Simulation summary

Crystal	Symmetry	Case	Functional	Result	lab value
AgCuAl2	P4/mmm	-	PET-OMat-S (machine-learned potential)	minimum optical phonon frequency ω_min at the Γ point (imaginary modes negative) 51.90 cm^-1	-
BaCu2Se2	I4/mmm	-1% biaxial strain in the (001) plane	PBEsol	minimum optical phonon frequency ω_min at the Γ point (imaginary modes negative) 60.58 cm^-1	-
hcp La	P63/mmc	-	PET-OMat-S (machine-learned potential)	minimum optical phonon frequency ω_min at the Γ point (imaginary modes negative) 14.01 cm^-1	-
TiWRuIr	P4mm	-	PBEsol	minimum optical phonon frequency ω_min at the Γ point (imaginary modes negative) 88.99 cm^-1	-
VGeSi	I4mm	-	PBEsol	minimum optical phonon frequency ω_min at the Γ point (imaginary modes negative) 219.8 cm^-1; e-ph resistivity at room temperature (I ∥ ab) 11.03 uOhm cm; ρc (phonon-limited, 300 K) 14.53 uOhm cm; total EPC strength λ 0.228; mean free path of electrons at room temperature 10.65 nm	-
α-quartz SiO2	P3121	+3% biaxial strain in the (0001) plane	PBEsol	minimum optical phonon frequency ω_min at the Γ point (imaginary modes negative) 100.3 cm^-1	-
α-Ti	P63/mmc	-0.8% biaxial strain in the (0001) plane	PBEsol	minimum optical phonon frequency ω_min at the Γ point (imaginary modes negative) 125.1 cm^-1; e-ph resistivity at room temperature (I ∥ ab) 46.92 uOhm cm; ρc (phonon-limited, 300 K) 43.56 uOhm cm; total EPC strength λ 0.558; mean free path of electrons at room temperature 2.829 nm	unstrained Ti (P63/mmc): resistivity = 45.35 μΩ cm (single crystal, in the basal plane, 273 K); unstrained Ti (hcp, P63/mmc): electron–phonon coupling constant = 0.38; unstrained Ti (hexagonal, P63/mmc): resistivity = 48 μΩ cm (single crystal, along c, 298 K)
HfTaSi	Ima2	-	MACE-MPA-0 (machine-learned potential)	minimum optical phonon frequency ω_min at the Γ point (imaginary modes negative) 75.96 cm^-1	-
GeBi2Te4	-	sheet	LDA	minimum optical phonon frequency ω_min at the Γ point (imaginary modes negative) 29.79 cm^-1	-
MgCNi3	Pm-3m	+2% biaxial strain in the (001) plane, other dimensions held	PBEsol	minimum optical phonon frequency ω_min at the Γ point (imaginary modes negative) 128.1 cm^-1	-
Sr2PBr	R-3m	-	PET-MAD-S 1.6 (machine-learned potential)	minimum optical phonon frequency ω_min at the Γ point (imaginary modes negative) 69.69 cm^-1; mean κ_lat (T = 300 K) 1.707 W m-1 K-1; lattice thermal conductivity perpendicular to the c axis at room temperature 1.943 W m-1 K-1; κL along the c axis at room temperature 1.236 W m-1 K-1; average κL at room temperature (isotopically pure) 1.717 W m-1 K-1	-
KTaO3	Pm-3m	-1.2% biaxial strain in the (001) plane	PBEsol	minimum optical phonon frequency ω_min at the Γ point (imaginary modes negative) -85.55 cm^-1	-
CaF2-type PtGa2	-	+3.38% shear strain between [110] and [001]	PET-OMat-S (machine-learned potential)	minimum optical phonon frequency ω_min at the Γ point (imaginary modes negative) 147.6 cm^-1	-
CuZnO2	P3m1	-	revPBE	minimum optical phonon frequency ω_min at the Γ point (imaginary modes negative) 64.37 cm^-1	-
InAg2Sb	P-6m2	-	PET-MAD-S 1.6 (machine-learned potential)	minimum optical phonon frequency ω_min at the Γ point (imaginary modes negative) 60.57 cm^-1	-
tetragonal PbTiO3	-	at 8 GPa	PBEsol	minimum optical phonon frequency ω_min at the Γ point (imaginary modes negative) 47.73 cm^-1; mean κ_lat (T = 300 K) 4.668 W m-1 K-1; lattice thermal conductivity perpendicular to the c axis at room temperature 5.264 W m-1 K-1; κL along the c axis at room temperature 3.475 W m-1 K-1; average κL at room temperature (isotopically pure) 4.683 W m-1 K-1	PbTiO3 (P4mm) at ambient pressure: thermal conductivity = 2 W/(m K) (single crystal)
marcasite-type FeP2	Pnnm	-	PBEsol	minimum optical phonon frequency ω_min at the Γ point (imaginary modes negative) 208.3 cm^-1; mean κ_lat (T = 300 K) 78.61 W m-1 K-1; average κL at room temperature (isotopically pure) 81.11 W m-1 K-1	-
In2GaAsSb2	I-4m2	-	PBEsol	minimum optical phonon frequency ω_min at the Γ point (imaginary modes negative) 43.97 cm^-1	-
Hf2N2S	P-3m1	at 6 GPa	PBEsol	minimum optical phonon frequency ω_min at the Γ point (imaginary modes negative) 123.9 cm^-1; κL along the c axis at room temperature 12.15 W m-1 K-1	-
NaNGeO	R3m	-	vdW-DF2	minimum optical phonon frequency ω_min at the Γ point (imaginary modes negative) 82.52 cm^-1	-
wurtzite GaN	P63mc	-2% uniaxial strain along [0001]	PBEsol	minimum optical phonon frequency ω_min at the Γ point (imaginary modes negative) 138.5 cm^-1; mean κ_lat (T = 300 K) 235.8 W m-1 K-1; lattice thermal conductivity perpendicular to the c axis at room temperature 235.6 W m-1 K-1; κL along the c axis at room temperature 236.1 W m-1 K-1; average κL at room temperature (isotopically pure) 318.0 W m-1 K-1	GaN (P63mc): thermal conductivity = 2 W/(cm K) (single crystal, 1e+18 carriers per cm³, in the basal plane, 298 K, n-type, laser flash); unstrained GaN (P63mc): thermal conductivity = 230 W/(m K) (295 K), thermal conductivity = 200 W/(m K) (along c)
fluorite-type AuIn2	-	+3% biaxial strain in the (111) plane	PBEsol	minimum optical phonon frequency ω_min at the Γ point (imaginary modes negative) 102.9 cm^-1; e-ph resistivity at room temperature (I ∥ ab) 8.212 uOhm cm; ρc (phonon-limited, 300 K) 8.246 uOhm cm; total EPC strength λ 0.400; mean free path of electrons at room temperature 14.71 nm	unstrained AuIn2 (Fm-3m): resistivity = 6.3 μΩ cm (273 K), resistivity = 8 μΩ cm (295 K, quoted from Jan et al.)
MoTe2	-	sheet, +4.8% uniaxial strain along a shortest lattice vector, other dimensions held	MACE-MPA-0 (machine-learned potential)	minimum optical phonon frequency ω_min at the Γ point (imaginary modes negative) 107.3 cm^-1	-
SnGe3Si2N8	C2	-	PET-MAD-S 1.6 (machine-learned potential)	minimum optical phonon frequency ω_min at the Γ point (imaginary modes negative) 131.8 cm^-1	-
AuAg2Sn	P-6m2	-	PBEsol	minimum optical phonon frequency ω_min at the Γ point (imaginary modes negative) 42.17 cm^-1; e-ph resistivity at room temperature (I ∥ ab) 8.003 uOhm cm; ρc (phonon-limited, 300 K) 11.50 uOhm cm; total EPC strength λ 0.522; mean free path of electrons at room temperature 10.79 nm	-
VNbCS	R3m	-	PBEsol	minimum optical phonon frequency ω_min at the Γ point (imaginary modes negative) 204.8 cm^-1; e-ph resistivity at room temperature (I ∥ ab) 20.39 uOhm cm; ρc (phonon-limited, 300 K) 66.84 uOhm cm; total EPC strength λ 0.380; mean free path of electrons at room temperature 4.864 nm	-
rock-salt LaTe	Fm-3m	-1.5% biaxial strain in the (111) plane	MACE-MPA-0 (machine-learned potential)	minimum optical phonon frequency ω_min at the Γ point (imaginary modes negative) 134.4 cm^-1	-
MgZnO2	P-4m2	at 8 GPa	PBEsol	minimum optical phonon frequency ω_min at the Γ point (imaginary modes negative) 175.7 cm^-1; average ε∞ 3.727; long-wavelength index of refraction (isotropic average) 1.931; optical birefringence (extraordinary minus ordinary) -0.026	-
Ca2ZnN2	I4/mmm	-0.8% biaxial strain in the (001) plane	PBEsol	minimum optical phonon frequency ω_min at the Γ point (imaginary modes negative) 165.2 cm^-1; mean κ_lat (T = 300 K) 12.58 W m-1 K-1; lattice thermal conductivity perpendicular to the c axis at room temperature 11.48 W m-1 K-1; κL along the c axis at room temperature 14.78 W m-1 K-1; average κL at room temperature (isotopically pure) 13.43 W m-1 K-1	-
Cd2TeS	P-4m2	-	BLYP	minimum optical phonon frequency ω_min at the Γ point (imaginary modes negative) 46.85 cm^-1	-
Ti3InGe	Pm-3m	-	PET-OMAD-S (machine-learned potential)	minimum optical phonon frequency ω_min at the Γ point (imaginary modes negative) -91.35 cm^-1	-
C	Fd-3m	-1% biaxial strain in the (001) plane	LDA	minimum optical phonon frequency ω_min at the Γ point (imaginary modes negative) 1353 cm^-1	-